Computed values

AgCu$_2$AlSe$_4$ (I$\bar{4}$2m) was studied in r2SCAN, where its R(450 nm) equals 10 %, its R(550 nm) equals 4 %, its R(633 nm) equals 13 % and its R(650 nm) equals 26 %.

Within HSE06, Fr$_2$TlSbBr$_6$ (Fm$\bar{3}$m) is found to have a computed E$_{gap}$ of 1.33 eV.

Within r2SCAN+rVV10, C$_{22}$H$_{24}$O$_{16}$Sm$_2$ (P$\bar{1}$) is found to have an average Bader charge of Sm of 2.34 e, an average Bader charge of H of 0.25 e, an average Bader charge of C of 0.45 e and an average Bader charge of O of -1.29 e.

RbCuMgF$_6$ (Imma) was studied in r2SCAN, where its electron m* (∥ b) equals 2.0 mₑ.

The (131) surface plane of BaCaAu$_3$ (Cmcm) (2 Au termination above CaAu) was studied in r2SCAN, where its E$_{vac}$ − E$_F$ equals 2.83 eV.

Cs$_5$SbS$_4$Br$_2$ (Amm2) was studied in HSE06, where its computed E$_{gap}$ equals 3.58 eV.

FeAl(BO3)2 (R-3) was studied in r2SCAN+U, where its average Bader volume of Fe equals 7.6 Å³, its average Bader volume of Al equals 3.2 Å³, its average Bader volume of B equals 1.4 Å³ and its average Bader volume of O equals 11.8 Å³.

Within r2SCAN+rVV10, cesium monoantimonide (P2$_1$2$_1$2$_1$) is found to have a volume of 46.3 Å3/atom. In experiments on it, the volume is 46.16 Å³/atom (diffraction).

Within r2SCAN+rVV10, the (21$\bar{3}$0) surface plane of Hf$_5$NiPb$_3$ (P6$_3$/mcm) (spin polarization neglected) is found to have an E$_{vac}$ − E$_F$ of 4.25 eV.

Within r2SCAN+rVV10, Ba$_8$RhP$_3$Br$_4$ (R$\bar{3}$m) is found to have a Ba 5p orbital occupancy per atom of 6.0, a normalized first moment of the occupied Ba 5p projected density of states about the VBM of -12.79 eV, a Rh 4d orbital occupancy per atom of 9.2, a normalized first moment of the occupied Rh 4d projected density of states about the VBM of -0.48 eV, a P 3p orbital occupancy per atom of 5.0 and a normalized first moment of the occupied P 3p projected density of states about the VBM of -0.43 eV.

Within HSE06, a nitrogen-on-indium antisite defect in Mg$_2$InPN$_4$ (Pmn2$_1$) is found to have a transition level ε(0/+2) measured from the VBM of 0.50 eV, a transition level ε(0/+2) measured down from the CBM of 2.72 eV, a transition level ε(−1/0) measured from the VBM of 2.19 eV, a transition level ε(−1/0) measured down from the CBM of 1.03 eV, a transition level ε(−2/−1) measured from the VBM of 2.95 eV and a transition level ε(−2/−1) measured down from the CBM of 0.27 eV.

Within PET-MAD-S 1.6 (machine-learned potential), Li$_2$CaSiS$_4$ (I$\bar{4}$2m) is found to have a G$_{VRH}$ of 24.33 GPa, a Hill-averaged Young's modulus of 62.20 GPa, an elastic constant C$_{11}$ of 91.07 GPa, an elastic constant C$_{12}$ of 16.54 GPa, an elastic constant C$_{13}$ of 37.25 GPa and an elastic constant C$_{33}$ of 58.23 GPa.

A neutral aluminum interstitial in Al$_6$PAs$_5$ (P$\bar{4}$m2) (48-atom supercell, elemental reference states) was studied in LDA (remark: doubtful: it includes the strain energy of another functional's geometry), where its defect formation enthalpy ΔH$_f$ equals 3.24 eV.

A carbon dopant on an oxygen site in amorphous O$_{63.64}$La$_{18.18}$Si$_{18.18}$ (site-averaged) was studied in HSE06 (remark: this method failed its lab check; a learned potential made the glass), where its effective correlation energy U for charge state +1 equals 0.59 eV, its effective correlation energy U for charge state 0 equals 0.27 eV and its effective correlation energy U for charge state -1 equals 0.37 eV.

Within r2SCAN, V$_6$GaSb (Pm$\bar{3}$) is found to have a V 3d partial density of states at the Fermi level per eV per V atom of 1.47, a Ga 4s partial density of states at the Fermi level per eV per Ga atom of 0.018, a Ga 4p partial density of states at the Fermi level per eV per Ga atom of 0.22, a Sb 5s partial density of states at the Fermi level per eV per Sb atom of 0.013 and a Sb 5p partial density of states at the Fermi level per eV per Sb atom of 0.13.

Within r2SCAN, NiCu$_5$Au$_6$ (Immm) is found to have a computed fundamental gap including spin–orbit effects of 0.00 eV.

Within r2SCAN, Li$_2$Mg$_2$Si$_4$O$_{11}$ (P$\bar{1}$) is found to have a volume of 10.7 Å3/atom.

Within r2SCAN, Fe$_3$InSnS$_2$ (R$\bar{3}$m) is found to have an average Bader volume of Fe of 12.2 Å³, an average Bader volume of In of 19.7 Å³, an average Bader volume of Sn of 21.3 Å³ and an average Bader volume of S of 20.6 Å³.

Within PBEsol, Zn2SiO4 (I-42m) is found to have a lowest Γ-point phonon frequency excluding acoustic modes (imaginary reported as negative) of 138.0 1/cm, a mean high-frequency relative permittivity of 3.258, a mean long-wavelength refractive index of 1.805 and an extraordinary minus ordinary refractive index of -0.007. As measured, Zn2SiO4 (rhombohedral, R-3) has a size of the birefringence of 0.02. As measured, Zn2SiO4 (willemite, R-3) has a refractive index of 1.69 (at 589 nm).

a β-W(100)/orthorhombic barium hydride (100) stack was studied in r2SCAN+rVV10 with HSE06 band edges (remark: this method failed a lab check: a barrier's change between two metals on one substrate), where its E$_c$ − E$_F$ at the interface equals 1.50 eV and its E$_F$ − E$_v$ at the interface equals 2.38 eV.

Within PET-OMat-S (machine-learned potential), BaSrSc4In2Ga2 (Amm2) is found to have a G$_{VRH}$ of 16.36 GPa, a Hill-averaged Young's modulus of 43.41 GPa, a Hill-averaged Poisson ratio of 0.327, an aggregate compressional wave velocity V$_P$ of 3.752 km s⁻¹, a transverse elastic wave velocity in the polycrystal of 1.903 km s⁻¹ and a θ$_D$^el of 208.0 K.

VMnCd (I4mm) was studied in HSE06, where its DOS within ~0.2 eV of E$_F$ equals 0.320 states/eV per atom, its avg. Fermi velocity v$_F$ equals 2.721 10⁵ m/s, its G$_{VRH}$ equals 90.64 GPa, its Hill-averaged Young's modulus equals 227.0 GPa, its elastic constant C$_{11}$ equals 311.6 GPa and its elastic constant C$_{12}$ equals 101.0 GPa.

Within r2SCAN, ScHfAl$_6$ (P4/mmm) is found to have an absolute value of eQV_zz/h at the hafnium nucleus of 310 MHz and a maximum hafnium nuclear quadrupole resonance (NQR) frequency of 66.5 MHz.

Within r2SCAN+rVV10, MnFeS$_2$ (P$\bar{4}$m2) (temp. 600 K) is found to have a lattice thermal conductivity κ$_L$ of 4.4 W/mK, a lattice thermal conductivity without isotope scattering of 4.4 W/mK, a lattice thermal conductivity at a crystallite size of 100 nm of 3.3 W/mK, a thermal diffusivity α (lattice only) of 2.1 mm²/s, an isochoric volumetric heat capacity of 2.13 MJ/(m³ K) and a heat-capacity-weighted anharmonic phonon linewidth as a percentage of frequency of 3.9.

HfTi$_{11}$N$_{16}$ (Pm) was studied in HSE06, where its formation energy equals -1.50 eV atom⁻¹.

Within r2SCAN, Ta$_2$Rh$_5$Al (Pbam) is found to have an unscreened Drude ħω_p of 1.80 eV, an unscreened plasma energy (minimum over polarisation directions) of 1.59 eV, a lowest bulk plasmon energy of 14.26 eV, a total solar absorptance of an opaque surface of 44 %, a light transmittance τ$_v$ of a 10 nm layer of 15 % and a hyperbolic window width of 0.00 eV.

NiPdPtAl (Pmmm) was studied in r2SCAN with spin–orbit coupling, where its m$_L$(Pt) with spins along the c direction equals 0.027 μB and its m$_{orb}$(Pd) for M ∥ b equals 0.006 μB.

Hf4AlAs (I422) was studied in r2SCAN, where its resistivity–mean free path product along the worst axis equals 35.3 ×10⁻¹⁶ Ω m².

Within r2SCAN, Ag3InSb2 (Cmcm) is found to have a formation energy of 0.06 eV atom⁻¹.

A tantalum interstitial in aluminum tantalate (C2/m) was studied in r2SCAN with HSE06 band edges, where its transition level ε(+1/+2) measured from the VBM equals 3.84 eV, its transition level ε(+1/+2) measured down from the CBM equals 1.91 eV, its transition level ε(0/+1) measured from the VBM equals 4.59 eV, its transition level ε(0/+1) measured down from the CBM equals 1.15 eV, its transition level ε(−1/0) measured from the VBM equals 5.03 eV and its transition level ε(−1/0) measured down from the CBM equals 0.71 eV.

Within HSE06, a praseodymium interstitial in PrErH$_2$Cl$_4$ (P$\bar{6}$m2) (remark: 4f levels left out) is found to have a transition level ε(+1/+2) measured from the VBM of 3.50 eV, a transition level ε(+1/+2) measured down from the CBM of 1.50 eV, a transition level ε(0/+1) measured from the VBM of 4.38 eV and a transition level ε(0/+1) measured down from the CBM of 0.62 eV.

K2NiF4-type potassium tetrafluorocobaltate(II) (I4/mmm) was studied in HSE06, where its computed E$_{gap}$ equals 5.05 eV.